Simulation summary

tetragonal Ca2Ir3PtGa4 in No. 115; DFT-r2SCAN; distance to the convex hull: 3 meV atom⁻¹; atomisation energy per atom: 5.00 eV per atom; electronic DOS g(EF): 0.35 per eV per atom; Sommerfeld parameter γ from the bare DOS at EF: 8.3 mJ/(mol K²); mass density: 10.32 g/cm³; energy of formation including the spin-orbit interaction: -0.716 eV per atom
NbSn in P213; DFT-r2SCAN; distance to the convex hull: 57 meV atom⁻¹; atomisation energy per atom: 4.96 eV per atom; electronic DOS g(EF): 0.41 per eV per atom; Sommerfeld parameter γ from the bare DOS at EF: 1.92 mJ/(mol K²); mass density: 8.70 g/cm³; energy of formation including the spin-orbit interaction: -0.113 eV per atom
Sc4Ru2ZnSn in R-3m; DFT-r2SCAN; distance to the convex hull: 67 meV atom⁻¹; atomisation energy per atom: 4.73 eV per atom; electronic DOS g(EF): 0.45 per eV per atom; Sommerfeld parameter γ from the bare DOS at EF: 8.48 mJ/(mol K²); mass density: 6.49 g/cm³; energy of formation including the spin-orbit interaction: -0.553 eV per atom
ScAg2In in Fm-3m; DFT-r2SCAN; distance to the convex hull: 0.0 meV atom⁻¹; atomisation energy per atom: 3.38 eV per atom; electronic DOS g(EF): 0.38 per eV per atom; Sommerfeld parameter γ from the bare DOS at EF: 3.56 mJ/(mol K²); mass density: 8.15 g/cm³
tetragonal MgPt in No. 123; DFT-r2SCAN; distance to the convex hull: 0.0 meV atom⁻¹; atomisation energy per atom: 4.61 eV per atom; electronic DOS g(EF): 0.20 per eV per atom; Sommerfeld parameter γ from the bare DOS at EF: 0.92 mJ/(mol K²); mass density: 11.79 g/cm³; energy of formation including the spin-orbit interaction: -0.873 eV per atom [experimental value: MgPt (P213): formation enthalpy -157 kJ/mol (at 298 K, by solution calorimetry)]
monoclinic Zr4Co2Al5 in No. 10; DFT-r2SCAN; distance to the convex hull: 126 meV atom⁻¹; atomisation energy per atom: 4.98 eV per atom; electronic DOS g(EF): 0.44 per eV per atom; Sommerfeld parameter γ from the bare DOS at EF: 11.4 mJ/(mol K²); mass density: 5.25 g/cm³
tetragonal Mn3Fe in No. 123; DFT-r2SCAN; distance to the convex hull: 49 meV atom⁻¹; atomisation energy per atom: 3.54 eV per atom; electronic DOS g(EF): 0.50 per eV per atom; Sommerfeld parameter γ from the bare DOS at EF: 4.76 mJ/(mol K²); mass density: 6.70 g/cm³
orthorhombic CoPdPt14 in No. 38; DFT-r2SCAN; distance to the convex hull: 48 meV atom⁻¹; atomisation energy per atom: 5.53 eV per atom; electronic DOS g(EF): 1.52 per eV per atom; Sommerfeld parameter γ from the bare DOS at EF: 57.3 mJ/(mol K²); mass density: 19.87 g/cm³; energy of formation including the spin-orbit interaction: -0.002 eV per atom
Ti2TaPt3 in Imma; DFT-r2SCAN; distance to the convex hull: 22 meV atom⁻¹; atomisation energy per atom: 6.61 eV per atom; electronic DOS g(EF): 0.62 per eV per atom; Sommerfeld parameter γ from the bare DOS at EF: 8.82 mJ/(mol K²); mass density: 15.28 g/cm³; energy of formation including the spin-orbit interaction: -0.873 eV per atom
cubic Mn2CoAl in No. 216; DFT-r2SCAN; distance to the convex hull: 29 meV atom⁻¹; atomisation energy per atom: 3.98 eV per atom; electronic DOS g(EF): 0.22 per eV per atom; Sommerfeld parameter γ from the bare DOS at EF: 2.12 mJ/(mol K²); mass density: 6.54 g/cm³
orthorhombic Mg2Rh4Si3 in No. 64; DFT-r2SCAN; distance to the convex hull: 42 meV atom⁻¹; atomisation energy per atom: 5.11 eV per atom; electronic DOS g(EF): 0.40 per eV per atom; Sommerfeld parameter γ from the bare DOS at EF: 8.46 mJ/(mol K²); mass density: 6.87 g/cm³
tetragonal BaAu4Al8Si in No. 139; DFT-r2SCAN; distance to the convex hull: 0.0 meV atom⁻¹; atomisation energy per atom: 4.03 eV per atom; electronic DOS g(EF): 0.24 per eV per atom; Sommerfeld parameter γ from the bare DOS at EF: 8.0 mJ/(mol K²); mass density: 7.18 g/cm³; energy of formation including the spin-orbit interaction: -0.556 eV per atom
orthorhombic CrRh5Pt6 in No. 71; DFT-r2SCAN; distance to the convex hull: 17 meV atom⁻¹; atomisation energy per atom: 5.51 eV per atom; electronic DOS g(EF): 1.29 per eV per atom; Sommerfeld parameter γ from the bare DOS at EF: 36.5 mJ/(mol K²); mass density: 16.58 g/cm³; energy of formation including the spin-orbit interaction: -0.116 eV per atom
4H-NbSe2; r2SCAN+rVV10; distance to the convex hull: 22 meV atom⁻¹; atomisation energy per atom: 5.05 eV per atom; electronic DOS g(EF): 0.59 per eV per atom; Sommerfeld parameter γ from the bare DOS at EF: 4.17 mJ/(mol K²); mass density: 6.27 g/cm³ [experimental value: density 6.28 g/cm³ (layered hexagonal); NbSe2 (P63/mmc): Sommerfeld coefficient 20.49 mJ/(mol K²)]
Eu3Ga8 in Immm; DFT-r2SCAN; distance to the convex hull: 0.0 meV atom⁻¹; atomisation energy per atom: 3.25 eV per atom; electronic DOS g(EF): 0.59 per eV per atom; Sommerfeld parameter γ from the bare DOS at EF: 15.3 mJ/(mol K²); mass density: 6.98 g/cm³
tetragonal Ce2FePt3Si4 in No. 115; DFT-r2SCAN; distance to the convex hull: 0.0 meV atom⁻¹; atomisation energy per atom: 5.86 eV per atom; electronic DOS g(EF): 0.55 per eV per atom; Sommerfeld parameter γ from the bare DOS at EF: 13.1 mJ/(mol K²); mass density: 9.80 g/cm³; energy of formation including the spin-orbit interaction: -1.028 eV per atom